Simulation summary

Calculations on GaAl<sub>2</sub>PSb<sub>2</sub> (space group P3m1, trigonal) with PET-OMAD-S (machine-learned potential) yield a bulk modulus of 58 GPa.
With r2SCAN+rVV10, we obtain for TaI<sub>3</sub>Br (space group C2/m, monoclinic) an energy of formation of -0.63 eV per atom.
Calculations on InAl2P2Sb (space group I-4m2) with GGA-PBEsol yield an elastic constant C13 of 51.41 GPa, an elastic constant C33 of 98.44 GPa, an elastic constant C44 of 44.64 GPa, a Poisson's ratio (Hill average) of 0.279, a Vickers hardness (empirical estimate) of 5.256 GPa and a longitudinal speed of sound in a polycrystal of 5.376 km/s.
Calculations on rhombohedral CsGeCl3 (space group R3m) with r2SCAN+rVV10 yield a hydrostatic piezoelectric coefficient of 26.6 pC/N, a least principal strain coefficient in a field along the polar axis of 6.6 pC/N, a largest piezoelectric shear coefficient of 15.3 pC/N and a largest coupling of a shear thickness vibration of 3.7 %.
Calculations on NbS<sub>2</sub>Cl<sub>2</sub> (space group C2/m, monoclinic) with HSE06+D3 yield a computed band gap of 2.40 eV. When it is measured, the band gap is 1.89 eV (single crystal, 298 K, indirect, optical absorption).
With r²SCAN, we obtain for WIr<sub>2</sub>Al (space group P4/mmm, tetragonal) a bulk modulus of 300 GPa.
Calculations on K3Mn2Sb3O12 (space group P1) with r2SCAN+U yield a density of 4.25 g/cm³ and an energy above competing phases of 46 meV/atom.
Calculations on δ′-LiAl<sub>3</sub> (space group Pm-3m, cubic) with PW91 yield a bulk modulus of 62 GPa.
Calculations on WTc2Sn (space group Fm-3m) with phonons alone in r2SCAN, at 300 K yield a mean free path of electrons at 300 K of 10.2 nm.
With r2SCAN+rVV10, we obtain for Sb<sub>3</sub>O<sub>4</sub>F (space group P2/c, monoclinic) an energy of formation of -1.62 eV per atom.
With r²SCAN, we obtain for TeOF2 (space group Cmcm) a net moment of 0.00 μB per atom.
Calculations on RbMo2Br4Cl3 (space group P2/c) with r2SCAN+rVV10 yield a largest atomic moment of 1.72 μB and a magnetisation of 0.00 T.
With r2SCAN+rVV10, we obtain for CaI<sub>3</sub>(SCN) (space group P2<sub>1</sub>/m, monoclinic) an energy of formation of -0.59 eV per atom.
With GGA-PBE, we obtain for AlSb (space group F-43m) (-1.5% uniaxial strain along [110]) a volume of 30.0 Å³ per atom. As measured, unstrained AlSb (F-43m) has a volume of 28.86 Å³/atom (diffraction).
Calculations on a sheet of SnSTe (two layers, parallel, Te over S) with optB86b-vdW yield a density of states within about 0.2 eV of the Fermi level of 0.436 states/eV per atom and a binding energy of the two layers of 0.246 J/m².
With r²SCAN, we obtain for ScTaSn (space group I4/mmm, tetragonal) an energy of formation of -0.41 eV per atom.
Calculations on a (100)-oriented surface of BaSeO<sub>3</sub> (space group P2<sub>1</sub>/m, monoclinic) (t<sub>film</sub> = 8.9 Å) with PBE0@PBE yield a computed smallest direct gap of 6.102 eV.
Calculations on LaIr<sub>3</sub>Si<sub>2</sub> (space group P6/mmm, hexagonal) with GGA-PBE yield an energy of formation of -0.93 eV per atom.
Calculations on TlNO<sub>3</sub> (space group R3m, rhombohedral) with r²SCAN yield a net moment of 0.00 μB per atom.
With r2SCAN+rVV10, we obtain for Cs<sub>2</sub>SnS<sub>3</sub> (space group Cmcm, orthorhombic) a lowest optical vibration at Γ of 15 cm⁻¹ and a highest vibration at Γ, with the longitudinal shift of 385 cm⁻¹.
Calculations on AlMoO<sub>3</sub> (space group R-3, rhombohedral) with r2SCAN+U+rVV10 yield a density of 5.63 g/cm³.
With phonons at Γ and the response to a field (r2SCAN), we obtain for Ag<sub>3</sub>TaTe<sub>4</sub> (space group P-43m, cubic) (temperature: 300, bands: hse06, carriers: electrons, doping: 19) a static permittivity, as AMSET was given it of 6.9 and a polar phonon's effective energy of 13 meV.
With r²SCAN, we obtain for Sc<sub>3</sub>Ti<sub>2</sub>Pt<sub>3</sub>C (space group P6<sub>3</sub>/mcm, hexagonal) a density of 9.38 g/cm³, an energy above competing phases of 158 meV/atom, a cohesive energy of 6.11 eV/atom and a states at Fermi level of 0.74 per eV per atom.
Calculations on gamma-Be<sub>2</sub>(BO<sub>3</sub>)F with r²SCAN yield a shear modulus of 56 GPa and a Young's modulus of 147 GPa.